compound & symmetry & system & theory & remark & result & experiment \\
\hline
orthorhombic SrGa₂Ge₄ & Cmc2₁ & - & r²SCAN & - & formation energy -0.3 eV per atom & - \\
Ge₂SbScSe₅ & - & 2D form, 2L, parallel orientation, Se eclipsing Se & rev-vdW-DF2 & - & binding energy per unit area between the two layers 0.203 J m⁻² & - \\
Lu2NiPd & P4/mmm & - & r²SCAN with the coupling to phonons & - & linear specific heat coefficient at the r2SCAN level 6.81 mJ/(mol K²) & - \\
rhombohedral CrAt₃ & R3̄ & - & HSE06+D3 & - & theoretical bandgap 1.0 eV & - \\
tetragonal RaGa₂Cl₈ & I4̄ & - & optB86b-vdW & - & formation energy -1.7 eV per atom & - \\
tetragonal SrFeAsH & P4/nmm & - & HSE06 & - & theoretical bandgap 1.1 eV & - \\
tetragonal KTlMnCl₆ & I4̄ & - & r²SCAN+U & - & magnetic moment per atom 0.0 Bohr magnetons per atom & - \\
TlBiF6 & P-6 & - & r²SCAN & - & volumetric mass density 7.78 g/cm³; cohesive energy per atom 3.49 eV per atom & - \\
cubic LiCaN & F4̄3m & - & r²SCAN & - & volumetric mass density 2.42 g/cm³; formation energy with respect to competing phases 40 meV/atom; cohesive energy per atom 3.55 eV per atom & - \\
ilmenite-type NiMnO3 & R-3 & - & derived from a Pourbaix diagram (r²SCAN+rVV10, with tabulated energies of ions and oxides) & - & largest thermodynamic driving force for aqueous decomposition at pH 14 over the 0.6 to 1.5 V potential window, normalized per Mn atom 0.75 eV & - \\
tetragonal Zr₄Sb₂H & I4/mmm & - & r²SCAN & - & magnetic moment per atom 0.0 Bohr magnetons per atom & - \\
hcp elemental magnesium & - & +4.5% (101̄0) biaxial strain & PBEsol & doubtful & wavenumber of the lowest-lying optical phonon at the Brillouin zone centre (negative if imaginary) 98.88 1/cm & - \\
triclinic CdAlCl₄ & P1̄ & - & HSE06+D3 & - & theoretical bandgap 3.8 eV & - \\
cubic KNaSbNbO₆ & F4̄3m & +1.5% (110) biaxial strain & PBE & - & low-frequency dielectric constant 45 & - \\
monoclinic calcium carbodiimide (CaCN₂) & C2/m & - & PBEsol & - & unit cell dimension a 6.343 angstrom; lattice parameter b 3.662 angstrom; c-axis lattice parameter 5.363 angstrom; volumetric mass density 2.325 g/cm³; average nearest-neighbor distance 1.537 angstrom; mean interatomic distance between calcium and its 6 nearest neighbouring atoms 2.445 angstrom & CaCN2 (R-3m): density = 2.29 g/cm³ (given as specific gravity) \\
cubic In₅S₈ & F4̄3m & - & r²SCAN & - & formation energy -0.6 eV per atom & - \\
rhombohedral NaTlSe₂ & R3̄m & - & MACE-MPA-0+D3(BJ) (machine-learned potential) & - & wavenumber of the lowest-lying optical phonon at the Brillouin zone centre (negative if imaginary) 68.09 1/cm & - \\
trigonal HfSiC₂ & P3m1 & +3% uniaxial strain parallel to [11̄00] & PET-OMat-S (machine-learned potential) & - & average volume per atom 13 Å³/atom & - \\
monoclinic terbium metaborate (TbB₃O₆) & C2/c & - & r²SCAN+rVV10 & - & average volume per atom 10 Å³/atom & volume = 9.72 Å³/atom (293 K, diffraction) \\
orthorhombic SrCaFe₄As₄ & Cmmm & - & LDA & - & vL (polycrystal) 5.099 km s⁻¹; vt (polycrystal) 2.972 km s⁻¹; Debye temperature from elastic constants 389.3 K & - \\
trigonal AgIn₂ & P3̄m1 & - & PBEsol & - & volumetric mass density 8.59 g/cm³; density of states at the Fermi level 0.32 per eV per atom & - \\
tetragonal PtVO₄ & I4₁md & - & r²SCAN & - & average volume per atom 10 Å³/atom & - \\
graphite (carbon) & P6₃/mmc & ε_biax = +1.5% in the (0001) plane, all other strains zero & HSE06 & - & theoretical bandgap 0.0 eV & unstrained C (graphite, P63/mmc): band gap = 0.0 eV (0 K) \\
B2AsN & P-4m2 & - & PBEsol & - & wavenumber of the lowest-lying optical phonon at the Brillouin zone centre (negative if imaginary) 305.9 1/cm & - \\